{"formula": "Ta2H", "sg": "Cm", "xc": "rev-vdW-DF2", "calculated band gap [eV]": 0.00}
{"formula": "AgCuTi2", "sg": "P3m1", "xc": "PBEsol", "bulk modulus [GPa]": 118}
{"formula": "Mg2CuCd2P3", "sg": "Imm2", "xc": "r2SCAN", "formation energy [eV/atom]": -0.36}
{"formula": "Ca2TiO4", "sg": "P21/c", "xc": "r2SCAN", "electronic permittivity": 4.57, "lowest optical vibration at Γ [cm⁻¹]": 72, "highest vibration at Γ, with the longitudinal shift [cm⁻¹]": 827, "mean frequency of the polar vibrations [cm⁻¹]": 142}
{"formula": "CsZnAlF6", "sg": "Imma", "xc": "HSE06", "calculated least direct gap [eV]": 7.56}
{"formula": "LiCu3Zn2", "sg": "P-3m1", "xc": "r2SCAN", "formation energy [eV/atom]": -0.10}
{"formula": "paraguanajuatite (Bi2Se3)", "xc": "r2SCAN+rVV10", "remark": "without LO-TO splitting", "highest zone-center phonon [cm-1]": 183, "expt.": "highest zone-centre phonon = 172.5 cm⁻¹ (Raman)"}
{"formula": "OsCl4", "sg": "Cmmm", "xc": "r2SCAN+rVV10", "magnetic moment [μB/atom]": 0.00}